{"compound": "InSbS3", "space_group": "Pnma", "system": "In monovacancy (VIn), growth conditions most conducive to defect formation", "method": "r2SCAN+rVV10 with HSE06 band edges", "remark": "further charges may be stable", "E_form at the VBM (q = +3) [eV]": -0.81, "E_form at the VBM (q = +2) [eV]": -0.07, "E_form at the VBM (q = +1) [eV]": 0.44, "E_form at the VBM (q = 0) [eV]": 2.37, "E_form at the VBM (q = -1) [eV]": 2.93, "E_form at the VBM (q = -2) [eV]": 4.41}
{"compound": "Ba3Zn4Si4", "space_group": "Immm", "method": "DFT-r2SCAN", "remark": "metallic, and in good metals electrons carry most of the heat", "B/G": 1.46, "compressional wave velocity [km/s]": 4.58, "transverse acoustic velocity [km/s]": 2.74, "Debye velocity [km/s]": 3.03, "θD [K]": 314, "minimum lattice thermal conductivity [W/m-K]": 0.68}
{"compound": "Ba2VN3", "space_group": "Cmce", "system": "p-type transport", "method": "r2SCAN + spin-orbit coupling", "Seebeck coefficient α for a doping density of 1e+18/cm³ at 900 K [μV/K]": 767, "Seebeck coefficient α for a doping density of 1e+19/cm³ at 900 K [μV/K]": 569, "Seebeck coefficient α for a doping density of 1e+20/cm³ at 900 K [μV/K]": 373, "Seebeck coefficient α for a doping density of 1e+21/cm³ at 900 K [μV/K]": 194}
{"compound": "Pu2Cl3F", "space_group": "C2/m", "method": "r2SCAN+U", "fluorine electric field gradient (Vzz) [×10²¹ V/m²]": 1.33, "F quadrupolar asymmetry parameter ηQ": 0.87}
{"compound": "ZnBeTe2", "space_group": "Pmn2_1", "system": "for T = 600 K", "method": "r2SCAN+rVV10", "lattice component of thermal conductivity (κl) [W/m-K]": 7.9, "kL (no isotope scattering) [W/m-K]": 8.1, "κ_lat (grain size 100 nm) [W/m-K]": 4.0, "lattice thermal diffusivity [mm²/s]": 5.0, "volumetric heat capacity at constant volume [MJ/(m³ K)]": 1.60, "Cv-weighted anharmonic phonon linewidth as % of frequency": 1.9}
{"compound": "θ-TaN", "method": "DFT-r2SCAN", "density of states N(E) averaged over approximately EF ± 0.4 eV [states/eV per atom]": 0.039, "highest zone-center phonon frequency of the computed cell [cm-1]": 597.0}
{"compound": "Cd2Zn2Hg2S3Se3", "space_group": "P1", "system": "P1 atomic arrangement with 50% mixed pairs", "method": "DFT-PBEsol", "configurational energy (Cm ordering taken as zero) [meV/atom]": -0.758}
{"compound": "SiSeS", "space_group": "C2/m", "system": "interstitial H atom (H_i)", "method": "r2SCAN+rVV10 with HSE06 band edges", "trap level Et − Ev (+/-) [eV]": 1.77, "trap depth Ec − Et (+/-) [eV]": 1.38}
{"compound": "BaMg3Te4", "space_group": "Pm-3m", "method": "DFT (LDA)", "remark": "doubtful: the cell and its end members may not have kept one structure", "ΔH_mix relative to BaTe (Fm-3m) and MgTe (Fm-3m) [meV/atom]": 234.2}
{"compound": "Ho2Cu2In", "space_group": "P4/mbm", "method": "DFT-r2SCAN", "F_vib(50 K) [meV/atom]": 19, "F_vib(100 K) [meV/atom]": 13, "F_vib(200 K) [meV/atom]": -15, "F_vib(298 K) [meV/atom]": -54, "F_vib(600 K) [meV/atom]": -219, "F_vib(1000 K) [meV/atom]": -498}
{"compound": "BaCa2IrO5", "space_group": "Immm", "method": "DFT-r2SCAN", "magnitude of the Ca quadrupole coupling constant [MHz]": 1.25, "frequency of the uppermost Ca NQR line [MHz]": 0.262}
{"compound": "Ta2Ir2GaSb", "space_group": "I-42d", "system": "for T = 300 K", "method": "DFT-r2SCAN", "a-axis lattice thermal conductivity of a single 100 nm grain [W/m-K]": 11, "intragranular κ_lat along the b axis (grain size 100 nm) [W/m-K]": 11, "lattice thermal conductivity κL of an individual 100 nm crystallite along the c axis [W/m-K]": 9.2}
{"compound": "TiSn2O6", "space_group": "P312", "method": "DFT-r2SCAN", "ρ_calc [g/cm^3]": 6.175, "average nearest-neighbor distance [Å]": 1.993}
{"compound": "La3PdCu3", "space_group": "Cmcm", "method": "DFT-r2SCAN", "ρ_calc [g/cm^3]": 7.61, "decomposition energy ΔEd (compound minus competing phases) [meV/atom]": 51, "cohesion energy [eV per atom]": 4.26, "electronic DOS g(EF) [per eV per atom]": 0.71}
{"compound": "La2O3 (110) (Ia-3)/Ge3N4 (10-10) (P31c) interface", "method": "r2SCAN+rVV10", "work of separation [J m-2]": 1.95, "shortest distance across the interface [Å]": 1.75, "interface dipole potential [eV]": -2.55}
{"compound": "Ba2MnB6O12", "space_group": "R-3", "method": "DFT-r2SCAN", "mean atomic volume [A^3/atom]": 11.8, "observed": "volume 11.78 Å³/atom (diffraction)"}
{"compound": "SnO2", "space_group": "P4_2/mnm", "system": "interstitial Cr (Cr_i) diffusion, rutile, triply positive, unpaired electrons: 3", "method": "DFT-HSE06", "remark": "By the program's test, r2SCAN's top is a crossing of two electronic states, and not a smooth saddle", "migration barrier along [0 0 1] [eV]": 1.70}
{"compound": "V2WRu", "space_group": "Fm-3m", "system": "99Ru Mössbauer effect", "method": "DFT-r2SCAN", "Ru IS vs. Ru metal [mm/s]": 0.14, "quadrupole coupling eQV_zz at the Ru site [mm/s]": 0.00}
{"compound": "Mg2Cd3SSe4", "space_group": "R3m", "method": "DFT-PBEsol", "remark": "without LO-TO splitting", "highest optical phonon frequency at Γ [cm-1]": 320}
{"compound": "ScNi5Al2", "space_group": "I4/mmm", "method": "DFT-r2SCAN", "bulk resistivity times mean free path along the axis where the product is largest [×10⁻¹⁶ Ω m²]": 22.4}
{"compound": "Ca4AlGe3", "space_group": "Pmm2", "method": "DFT-r2SCAN", "3d-projected local density of states at the Fermi level per eV per calcium atom": 0.23, "3p-projected local density of states at the Fermi level per eV per aluminum atom": 0.34, "4s-projected local density of states at the Fermi level per eV per germanium atom": 0.014, "4p-projected local density of states at the Fermi level per eV per germanium atom": 0.15}
{"compound": "Zr4In2BC", "space_group": "P-3m1", "method": "DFT-PBEsol", "mean atomic volume [A^3/atom]": 18.5}
{"compound": "CsDyS2", "space_group": "R-3m", "method": "r2SCAN+rVV10", "effective mass of electrons [m_e]": 0.47}
{"compound": "LiCuF5", "space_group": "C2/c", "method": "DFT-HSE06", "largest sphere-integrated Cu moment magnitude [Bohr magnetons]": 0.58}
{"compound": "Np2Sb", "space_group": "P6_3/mmc", "method": "DFT-r2SCAN", "mean imaginary part of the interband dielectric function from 800 to 2500 nm": 40}
{"compound": "SrCaZnSbAs", "space_group": "Cmc21", "method": "r2SCAN and r2SCAN+rVV10", "highest polar LO phonon frequency [cm-1]": 255}
{"compound": "Pt2MgGa", "space_group": "P4/mmm", "method": "DFT-HSE06", "minimum optical phonon frequency ω_min at the Γ point (imaginary modes negative) [cm-1]": 64.92}
{"compound": "BaI2 (001) (Pnma)/CdTe (111)B (F-43m) heterointerface", "method": "r2SCAN+rVV10 with HSE06 band edges", "valence band offset of BaI2 with respect to CdTe [eV]": -1.63, "conduction band offset of BaI2 with respect to CdTe [eV]": 0.98}
{"compound": "C8H16CuN4O2", "space_group": "P-1", "method": "r2SCAN+rVV10", "formation energy relative to the convex hull [meV/atom]": 179, "cohesion energy [eV per atom]": 4.35, "ρ_calc [g/cm^3]": 1.65}
{"compound": "ScAl3 (111) (Pm-3m)/HfO2 (011) (Pbca) interface", "method": "r2SCAN+rVV10", "remark": "this method failed a lab check: work of separation", "work of separation [J m-2]": 1.34}
{"compound": "YAlCl6", "space_group": "C2", "method": "PET-OMAD-S+D3(BJ) (machine-learned potential)", "mean atomic volume [A^3/atom]": 24.6}
{"compound": "La6As5Se", "space_group": "C2/m", "system": "(131) surface, ending in La6As5Se over La6As5Se", "method": "r2SCAN+rVV10", "scalar surface stress ½ Tr f (positive if tensile) [N/m]": 1.0}